[r2SCAN+rVV10] TlHg2Cl5 (thallium mercury chloride) [#11], (11-1) slab: surface energy = 0.25 J/m²
[HSE06 hybrid DFT] GaCrTeO6(100) surface [#102], outermost layer 3 O, subsurface GaCrTe, from the bulk band edges: surface ionization energy = 9.02 eV
[r2SCAN+U+rVV10] InCrSn2Cl8 (indium chromium tin chloride) [#2]: nearest neighbours (Cr–Cl) = 2.34 Å, nearest neighbours (Sn–Cl) = 2.61 Å, nearest neighbours (In–Cl) = 3.08 Å
[r2SCAN meta-GGA] Pt2Cu [Cmcm]: states at the Fermi level = 0.66 per eV per atom
[r2SCAN meta-GGA] Hf-Zn compound HfZn12 [#139]: states at the Fermi level per eV per atom of its element (Hf 5d) = 1.02, states at the Fermi level per eV per atom of its element (Zn 3d) = 0.007
[r2SCAN meta-GGA] Sc3Se [Cmcm]: density of states within about 0.2 eV of the Fermi level = 0.978 states/eV per atom, shear modulus (Hill average) = 43.33 GPa, Young's modulus (Hill average) = 108.5 GPa, Poisson's ratio (Hill average) = 0.252, longitudinal speed of sound in a polycrystal = 5.607 km/s, transverse speed of sound in a polycrystal = 3.231 km/s
[r2SCAN meta-GGA] Ca3GaGe2 [Pnma]: electrons per atom (filled shells, Ga 4s) = 1.2, band centre from the Fermi level (filled shells, Ga 4s) = -6.96 eV, electrons per atom (filled shells, Ga 4p) = 2.6, band centre from the Fermi level (filled shells, Ga 4p) = -3.11 eV, electrons per atom (filled shells, Ge 4s) = 1.6, band centre from the Fermi level (filled shells, Ge 4s) = -8.12 eV
[r2SCAN+U shifted to the HSE06 gap] Cr2RhWO8 (chromium rhodium tungsten oxide) [#65]: computed onset above band gap = 0.02 eV, onset of direct absorption at 10 per μm = 1.24 eV, efficiency of an ideal solar cell 0.5 μm thick by direct absorption = 32.4 %
[r2SCAN+SOC] NaBaScSi2O7 [#11], free carriers (electrons): Seebeck coefficient at 600 K (doping 1e+18 per cm³) = -531 μV/K, Seebeck coefficient at 600 K (doping 1e+19 per cm³) = -336 μV/K, Seebeck coefficient at 600 K (doping 1e+20 per cm³) = -167 μV/K, Seebeck coefficient at 600 K (doping 1e+21 per cm³) = -89 μV/K
[TM] Hf2TaNbCr8 [P-4m2], 2 + 2 superlattice: density of states within about 0.4 eV of the Fermi level = 0.713 states/eV per atom
[PET-MAD-S 1.6 (machine-learned potential)] Ba2RaAl3Si3H3 [R3]: transverse speed of sound in a polycrystal = 2.825 km/s, elastic Debye temperature = 332.9 K
[r2SCAN+rVV10] Pt2Bi3Te (platinum bismuth telluride) [#164]: exfoliation energy = 52.3 meV/Å², exfoliation energy = 249 meV/atom, layer states at Fermi level = 0.34 per eV per atom, layer work function = 3.96 eV, layer thickness between outermost nuclei = 2.83 Å
[r2SCAN+rVV10] C14H10Br2CuN4 [#14]: mean Bader charge (Cu) = 0.97 e, mean Bader charge (C) = 0.14 e, mean Bader charge (N) = -0.70 e, mean Bader charge (H) = 0.10 e, mean Bader charge (Br) = -0.57 e
[DFT (PBEsol)] MgHgTe2 (magnesium mercury telluride) [#31] (remark: without LO-TO splitting): highest zone-center phonon = 261 cm⁻¹
[DFT (PBEsol)] Mg-Zn-Cd compound Mg3ZnCd [#44]: computed band gap = 0.00 eV
[r2SCAN+rVV10] 4H SiC(11-20) on C2/c Nb2O5(100): work of separation = 2.57 J/m², shortest distance across = 1.67 Å, interface dipole = -0.162 eV
[HSE06 hybrid DFT] Sr3V2O8 (strontium vanadium oxide) [#166]: computed smallest direct gap = 5.476 eV; vs experiment: optical gap 3.75 eV (powder, diffuse reflectance edge)
[PET-OMat-S+D3(BJ) (machine-learned potential)] CH4N2Se [#18], under 3 GPa: volume = 9.8 Å³ per atom
[PBEsol+D3] Li2GeI4 [C2/m]: computed smallest direct gap = 2.022 eV
[r2SCAN meta-GGA] Dy-Co-Ga compound Dy2CoGa8 [#123], (001) slab, outermost layer 2 Ga, subsurface DyGa: work function = 4.34 eV
[r2SCAN meta-GGA] NiAs-type PtBi: formation energy = -0.28 eV per atom
[PBE0] HfZrO4 (hafnium zirconium oxide) [#7], defect pair of La at the Hf position and Ga at the Hf position, chemically ordered alloy (remark: the host may rearrange around Ga_Hf–La_Hf(0)): transition level above valence band (0/-2) = 1.96 eV
[r2SCAN meta-GGA] Ca3Cu2O5 (calcium copper oxide) [#71], (110) slab, outermost layer a half-occupied layer of O, subsurface Ca3Cu2O3: filled surface states above valence top = 0.25 eV, empty surface states below conduction bottom = 0.40 eV, tensile surface stress averaged over directions = 0.9 N/m
[r2SCAN+rVV10] AgAlTe2 [I-42d], Ag and Al on each other's sites, charge: 0: energy to exchange two nearby atoms = 1.33 eV
[r2SCAN+rVV10] Na-Nb-In compound NaNb8In [#129]: formation energy = -0.01 eV per atom
[HSE06+SOC] YMgInS4 (yttrium magnesium indium sulfide) [#74], holes in the valence band: highest power factor over relaxation time (with a coefficient of at least 100 microvolt per K, 300 K) = 12 ×10¹⁰ W/(m K² s)
[r2SCAN with HSE06 band edges] HfSiO4 [I41/amd], Mo on Si's site: transition level above valence band (+2/+1) = 2.98 eV, transition level below conduction band (+2/+1) = 4.27 eV, transition level above valence band (+1/0) = 3.77 eV, transition level below conduction band (+1/0) = 3.47 eV, transition level above valence band (0/-1) = 5.21 eV, transition level below conduction band (0/-1) = 2.03 eV
[r2SCAN+SOC] Sr2CaIn2As4 (strontium calcium indium arsenide) [#12] (remark: The undoped crystal's own electrons and holes change the coefficient by 10 μV/K or more up to 10¹⁸ per cm³ at 600 K and up to 10¹⁹ at 900 K, and the second set's often at heavier doping and lower temperature too. Those values, of which some even have their sign reversed, hang on the gap, and on giving electrons and holes the same relaxation time. r2SCAN usually makes a gap too narrow. HSE06 gives these bands a gap of 0.73 eV): undoped Seebeck coefficient (third, 300 K) = 482 μV/K, undoped Seebeck coefficient (third, 600 K) = 258 μV/K, undoped Seebeck coefficient (third, 900 K) = 178 μV/K
[HSE06 hybrid DFT] Tl2Bi2SnS6 (thallium bismuth tin sulfide) [#162]: computed band gap = 0.52 eV
[DFT (PBEsol)] Co-Ni-Sn compound Co2NiSn [#123]: density = 9.879 g/cm³, mean distance to the nearest neighbour = 2.590 Å, lattice constant a = 3.662 Å, lattice constant c = 3.701 Å, mean distance from the Co site to its 12 nearest neighbours = 2.599 Å
[r2SCAN meta-GGA] Zr-Fe-Pt compound Zr2FePt [#51]: bulk modulus = 136 GPa
[r2SCAN+DMFT at 600 K, paramagnetic] black dioptase (CuSiO3) [#148]: largest instantaneous local moment along one axis by DMFT = 0.93 μB, paramagnet's largest lasting local moment along one axis by DMFT = 0.85 μB